r²SCAN predicts that CrLu7Gd8O24 in P-1 (remark: the magnetic order is undecided) has a largest atom-resolved magnetic moment of 6.85 Bohr magnetons, a saturation magnetic polarisation Js of 0.24 T and an energy of the lowest non-ferromagnetic order relative to the ferromagnetic state of -3 meV per magnetic atom.

r²SCAN gives Al4FeTc3 in Pmma a largest atom-resolved magnetic moment of 2.55 Bohr magnetons, a saturation magnetic polarisation Js of 0.00 T and a Fermi-level spin polarization magnitude of 0.00 %.

r²SCAN predicts that Ga16Co47Nb in Fmm2 has a largest atom-resolved magnetic moment of 2.19 Bohr magnetons, a saturation magnetic polarisation Js of 1.23 T, a Fermi-level spin polarization magnitude of 48 % and an energy of the lowest non-ferromagnetic order relative to the ferromagnetic state of 32 meV per magnetic atom.

r²SCAN predicts that Ga4Fe3Sc2 in Fmmm has a largest atom-resolved magnetic moment of 2.58 Bohr magnetons, a saturation magnetic polarisation Js of 0.43 T, a Fermi-level spin polarization magnitude of 30 % and an energy of the lowest non-ferromagnetic order relative to the ferromagnetic state of 4 meV per magnetic atom.

r²SCAN predicts that Co3V5Y in R-3m (remark: the magnetic order is undecided) has a largest atom-resolved magnetic moment of 1.87 Bohr magnetons, a saturation magnetic polarisation Js of 0.34 T, a Fermi-level spin polarization magnitude of 2 % and an energy of the lowest non-ferromagnetic order relative to the ferromagnetic state of 1 meV per magnetic atom.

HSE06+D3 gives Ti3Sb2S8 in R-3m (remark: the magnetic order is undecided) a largest atom-resolved magnetic moment of 0.77 Bohr magnetons, a saturation magnetic polarisation Js of 0.08 T and an energy of the lowest non-ferromagnetic order relative to the ferromagnetic state of 0.0 meV per magnetic atom.

r²SCAN predicts that Cr3Ti3Ge2Si in P-62m has a largest atom-resolved magnetic moment of 2.23 Bohr magnetons, a saturation magnetic polarisation Js of 0.43 T, a Fermi-level spin polarization magnitude of 26 % and an energy of the lowest non-ferromagnetic order relative to the ferromagnetic state of 83 meV per magnetic atom.

In experiments on MnAlGe (P4/nmm), the ordered moment is 1.4 μB (powder, for Mn, neutron diffraction) and the saturation magnetisation is 0.36 T. r²SCAN gives Cu2Sb-type manganese aluminum germanide in P4/nmm a largest atom-resolved magnetic moment of 2.56 Bohr magnetons, a saturation magnetic polarisation Js of 0.62 T, a Fermi-level spin polarization magnitude of 46 % and an energy of the lowest non-ferromagnetic order relative to the ferromagnetic state of 25 meV per magnetic atom.

r²SCAN+rVV10 gives Cu3Ti in Pm-3m a largest atom-resolved magnetic moment of 0.85 Bohr magnetons, a saturation magnetic polarisation Js of 0.35 T, a Fermi-level spin polarization magnitude of 44 % and an energy of the lowest non-ferromagnetic order relative to the ferromagnetic state of 29.5 meV per magnetic atom.

r²SCAN+U+rVV10 predicts that VSiF7 in Immm (remark: the magnetic order is undecided) has a largest atom-resolved magnetic moment of 1.56 Bohr magnetons, a saturation magnetic polarisation Js of 0.17 T and an energy of the lowest non-ferromagnetic order relative to the ferromagnetic state of 0.0 meV per magnetic atom.

r²SCAN gives IrRbO3 in P63/mmc a largest atom-resolved magnetic moment of 0.38 Bohr magnetons, a saturation magnetic polarisation Js of 0.01 T and an energy of the lowest non-ferromagnetic order relative to the ferromagnetic state of -4 meV per magnetic atom.

In the lab, CuFeO2 (delafosite, R-3m) shows an ordered moment of 4.4 μB (for Fe). In the lab, CuFeO2 (delafossite, rhombohedral, R-3m) shows a saturation moment per atom of 1.25 μB (powder, in a saturating field, 8 K, pulsed-field magnetization). r²SCAN+U gives CuFeO2 in P42/mmc a largest atom-resolved magnetic moment of 3.71 Bohr magnetons, a saturation magnetic polarisation Js of 0.00 T and an energy of the lowest non-ferromagnetic order relative to the ferromagnetic state of -237 meV per magnetic atom.

r²SCAN+U predicts that KCu3Ni3Sc(P2O7)4 in P2 has a largest atom-resolved magnetic moment of 1.74 Bohr magnetons, a saturation magnetic polarisation Js of 0.00 T and an energy of the lowest non-ferromagnetic order relative to the ferromagnetic state of -7 meV per magnetic atom.

GGA-PBEsol gives Co4La3Si4 in I-43m (remark: the magnetic order is undecided) a largest atom-resolved magnetic moment of 0.24 Bohr magnetons, a saturation magnetic polarisation Js of 0.06 T, a Fermi-level spin polarization magnitude of 82 % and an energy of the lowest non-ferromagnetic order relative to the ferromagnetic state of 2 meV per magnetic atom.

r²SCAN gives V2In2O7 in Fd-3m (remark: the magnetic order is undecided) a largest atom-resolved magnetic moment of 0.80 Bohr magnetons, a saturation magnetic polarisation Js of 0.20 T and an energy of the lowest non-ferromagnetic order relative to the ferromagnetic state of 1 meV per magnetic atom.

r²SCAN gives CoCaN in P42/mmc a largest atom-resolved magnetic moment of 1.40 Bohr magnetons, a saturation magnetic polarisation Js of 0.00 T and an energy of the lowest non-ferromagnetic order relative to the ferromagnetic state of -241 meV per magnetic atom.

r²SCAN+rVV10 predicts that La2RuOs3 in R-3m (remark: the magnetic order is undecided) has a largest atom-resolved magnetic moment of 0.33 Bohr magnetons, a saturation magnetic polarisation Js of 0.08 T, a Fermi-level spin polarization magnitude of 4 % and an energy of the lowest non-ferromagnetic order relative to the ferromagnetic state of 3 meV per magnetic atom.

r²SCAN+U gives VBa3O5 in I4/mcm (remark: the magnetic order is undecided) a largest atom-resolved magnetic moment of 0.71 Bohr magnetons, a saturation magnetic polarisation Js of 0.00 T and an energy of the lowest non-ferromagnetic order relative to the ferromagnetic state of -0.1 meV per magnetic atom.

r²SCAN gives InPdCoZr in F-43m a largest atom-resolved magnetic moment of 1.76 Bohr magnetons, a saturation magnetic polarisation Js of 0.00 T, a Fermi-level spin polarization magnitude of 0.00 % and an energy of the lowest non-ferromagnetic order relative to the ferromagnetic state of -29 meV per magnetic atom.

r²SCAN predicts that SrTi3Au5 in Pmma has a largest atom-resolved magnetic moment of 0.91 Bohr magnetons, a saturation magnetic polarisation Js of 0.00 T, a Fermi-level spin polarization magnitude of 0.00 % and an energy of the lowest non-ferromagnetic order relative to the ferromagnetic state of -7 meV per magnetic atom.

r²SCAN gives PtPd3Fe4 in P4/mmm a largest atom-resolved magnetic moment of 3.28 Bohr magnetons, a saturation magnetic polarisation Js of 1.49 T, a Fermi-level spin polarization magnitude of 60 % and an energy of the lowest non-ferromagnetic order relative to the ferromagnetic state of 73 meV per magnetic atom.

r²SCAN predicts that CoWSi in Pnma (remark: the magnetic order is undecided) has a largest atom-resolved magnetic moment of 0.36 Bohr magnetons, a saturation magnetic polarisation Js of 0.00 T, a Fermi-level spin polarization magnitude of 0.00 % and an energy of the lowest non-ferromagnetic order relative to the ferromagnetic state of -2 meV per magnetic atom.

r²SCAN+rVV10 predicts that Zn3CrP4 in P-1 has a largest atom-resolved magnetic moment of 2.61 Bohr magnetons, a saturation magnetic polarisation Js of 0.00 T, a Fermi-level spin polarization magnitude of 0.00 % and an energy of the lowest non-ferromagnetic order relative to the ferromagnetic state of -77 meV per magnetic atom.

r²SCAN+rVV10 gives BiInNbTe5 in P1 (remark: the magnetic order is undecided) a largest atom-resolved magnetic moment of 0.66 Bohr magnetons, a saturation magnetic polarisation Js of 0.04 T, a Fermi-level spin polarization magnitude of 52 % and an energy of the lowest non-ferromagnetic order relative to the ferromagnetic state of 0.0 meV per magnetic atom.

r²SCAN+rVV10 gives NiCuYS4 in Fmmm (remark: the magnetic order is undecided) a largest atom-resolved magnetic moment of 0.77 Bohr magnetons, a saturation magnetic polarisation Js of 0.08 T, a Fermi-level spin polarization magnitude of 57 % and an energy of the lowest non-ferromagnetic order relative to the ferromagnetic state of 2 meV per magnetic atom.

r²SCAN predicts that PdCu2GeO5 in P2/m has a largest atom-resolved magnetic moment of 0.59 Bohr magnetons, a saturation magnetic polarisation Js of 0.00 T, a Fermi-level spin polarization magnitude of 0.00 % and an energy of the lowest non-ferromagnetic order relative to the ferromagnetic state of -17 meV per magnetic atom.

r²SCAN predicts that MnAl5 in R-3c has a largest atom-resolved magnetic moment of 3.08 Bohr magnetons, a saturation magnetic polarisation Js of 0.00 T, a Fermi-level spin polarization magnitude of 0.00 % and an energy of the lowest non-ferromagnetic order relative to the ferromagnetic state of -134 meV per magnetic atom.

r²SCAN predicts that CuZr2Si in P42/nmc (remark: the magnetic order is undecided) has a largest atom-resolved magnetic moment of 0.22 Bohr magnetons, a saturation magnetic polarisation Js of 0.08 T, a Fermi-level spin polarization magnitude of 1 % and an energy of the lowest non-ferromagnetic order relative to the ferromagnetic state of 0.0 meV per magnetic atom.

r²SCAN gives Pu5AsS4 in I4/m a largest atom-resolved magnetic moment of 5.03 Bohr magnetons, a saturation magnetic polarisation Js of 1.39 T, a Fermi-level spin polarization magnitude of 74 % and an energy of the lowest non-ferromagnetic order relative to the ferromagnetic state of 13 meV per magnetic atom.

r²SCAN predicts that RhCr8 in I4/mmm has a largest atom-resolved magnetic moment of 2.61 Bohr magnetons, a saturation magnetic polarisation Js of 0.00 T, a Fermi-level spin polarization magnitude of 0.00 % and an energy of the lowest non-ferromagnetic order relative to the ferromagnetic state of -301 meV per magnetic atom.

r²SCAN+U gives Cr2Si5O12 in P-1 a largest atom-resolved magnetic moment of 2.90 Bohr magnetons, a saturation magnetic polarisation Js of 0.00 T and an energy of the lowest non-ferromagnetic order relative to the ferromagnetic state of -284 meV per magnetic atom.

r²SCAN+U gives MgNiP4O12 in C2/c a largest atom-resolved magnetic moment of 1.74 Bohr magnetons, a saturation magnetic polarisation Js of 0.00 T and an energy of the lowest non-ferromagnetic order relative to the ferromagnetic state of -2 meV per magnetic atom.